In the lab, BN (hexagonal (h-BN), P63/mmc) shows a smallest direct gap of 6.4 eV (film, 300 K, photocurrent spectroscopy). r2SCAN+rVV10 gives r-BN (+2% axial strain in the [11-20] direction) a theoretical smallest valence-to-conduction band gap at the same k-point of 5.291 eV.
r2SCAN+U gives kotoite-type Mn3(BO3)2 a Mn rms displacement from equilibrium along a, ⟨u_a²⟩^(1/2), at 298 K of 0.082 angstrom, a square root of the b-axis mean-square displacement of Mn at 298 K of 0.080 angstrom, a u_rms of Mn along c at 298 K of 0.093 angstrom, a B rms displacement from equilibrium along a, ⟨u_a²⟩^(1/2), at 298 K of 0.069 angstrom, a square root of the b-axis mean-square displacement of B at 298 K of 0.077 angstrom and a u_rms of B along c at 298 K of 0.078 angstrom.
DFT (r2SCAN) predicts that SrPbH2O2ClBr [P3m1] (1 + 1 superlattice) has a mass per unit volume of 4.737 g/cc, a mean NN distance of 1.823 angstrom, a unit cell dimension a of 4.187 angstrom, a lattice parameter c of 10.26 angstrom, an average distance from Sr to its 3 nearest neighbors of 2.494 angstrom and an average distance from Pb to its 3 nearest neighbors of 2.511 angstrom.
DFT-PBEsol gives an Ag-for-Rh substitution (AgRh) (site 2 of 3) in W4Rh5Zn [P4/mmm] (dopant: Ag, 20%) a mean density of states in a window of roughly ±0.4 eV centred on E_F of 0.587 states/eV per atom.
DFT (r2SCAN) predicts that ScZr2Ru2 [Cmcm] has a ΔH_f of -0.57 eV per atom.
r2SCAN with HSE06's shift gives melt-quenched amorphous SiN (atomic ratio Si:N = 58:42, 2.800 g/cm3) (remark: a learned potential made the glass; this method failed a lab check: refractive index) a n (λ = 633 nm) of 2.874.
r2SCAN+U gives Mg3Cr3O8 [R-3m] a Cr 3d PDOS at E_F (states/eV/Cr atom) of 0.36 and an O 2p PDOS at E_F (states/eV/O atom) of 0.066.
derived from the RPA on formation and cohesion (on r2SCAN's orbitals) gives CaIrF6 [R-3] a ΔE_f per F atom (RPA) of -3.28 eV.
DFT (r2SCAN) predicts that BeSnAsP [Cc] has a mass per unit volume of 4.61 g/cc, an energy above the convex hull of competing phases of 5 meV/atom and an atomisation energy per atom of 3.60 eV per atom.
r2SCAN+D4 predicts that Sb2Se3 [P-3c1] has an interlayer sliding barrier of 1.08 meV Å⁻² and an energy barrier for interlayer sliding at the more resistant gap if two exist of 1.08 meV Å⁻².
LAK gives Ti2Se3 [R-3c] a mean density of states in a window of roughly ±0.2 eV centred on E_F of 0.533 states/eV per atom.
hybrid DFT (HSE06) gives the Al 2p3/2 core level of CuAlTe2 [I-42d] a core-level binding energy referenced to the VBM of 73.60 eV.
DFT (r2SCAN) gives SrCaU2O8 [R-3m] a main component V_zz of the EFG tensor at Sr of -2.17 ×10²¹ V/m², an asymmetry parameter of the electric field gradient at Sr of 0.00, an absolute value of eQV_zz/h at the strontium nucleus of 16.0 MHz, a maximum strontium nuclear quadrupole resonance (NQR) frequency of 2.66 MHz, a main component V_zz of the EFG tensor at Ca of -1.41 ×10²¹ V/m² and an asymmetry parameter of the electric field gradient at Ca of 0.00.
r2SCAN with the coupling to phonons predicts that ScZrN2 [P4/mmm] (spin-orbit: if heavy) has a Sommerfeld coefficient γ (r2SCAN, SOC-corrected where applicable) of 2.85 mJ/(mol K²).
r2SCAN+rVV10 with HSE06 band edges gives R-3m NaN3(01-12) on F-43m GaAs(100) a valence band offset of the film with respect to the substrate of -2.46 eV and a conduction band offset of the film with respect to the substrate of 1.47 eV.
r2SCAN+U predicts that gamma-MnO(OH) (evaluated at temperature T = 600 K) has a 50% quantile of the κ_L-weighted phonon frequency distribution of 104 cm^-1 and a 90% quantile of the κ_L-weighted phonon frequency distribution of 237 cm^-1.
DFT (LDA) predicts that MgHgCdS3 [Imm2] (on the lattice of MgHgZnS3) has a theoretical smallest valence-to-conduction band gap at the same k-point of 1.020 eV.
DFT (r2SCAN) gives Hf2Al3 [Fdd2] a real part of the dielectric function at 633 nm of 4.2 and an imaginary part of the dielectric constant at a wavelength of 633 nm of 23.
DFT (r2SCAN) gives perovskite TbRhO3 a highest lattice vibrational frequency of 648 cm^-1, a highest zone-center longitudinal optical phonon frequency of 648 cm^-1, a phonon band centre of 345 cm^-1, a Debye temperature from the mean phonon frequency of 661 K, a maximum phonon gap of 0 cm^-1 and a zero-point energy (ZPE) of 64.1 meV/atom.
r2SCAN+rVV10 gives NiGeTe4 [P2/m] an interband contribution to ε_2 at 3 eV of 11 and an interband contribution to ε_2 at 5 eV of 6.6.
hybrid DFT (HSE06) predicts that HfZr3Al4 [Cm] has a theoretical energy band gap of 0.00 eV.
r2SCAN+rVV10 gives Y3ScSb2 [Ibam] a ⟨V_Bader⟩(Y) of 19.1 Å³, a ⟨V_Bader⟩(Sc) of 16.7 Å³ and a ⟨V_Bader⟩(Sb) of 41.4 Å³.
r2SCAN+U predicts that Ce2Th3O9 [I-4m2] has an energy separation between the spin-up and spin-down valence band maxima of 2.74 eV and an onset of opposite-spin states above the bottom of the conduction band of 0.16 eV.
hybrid DFT (HSE06) gives Na2Pd3Pb2 [R-3m] a theoretical energy band gap of 0.00 eV.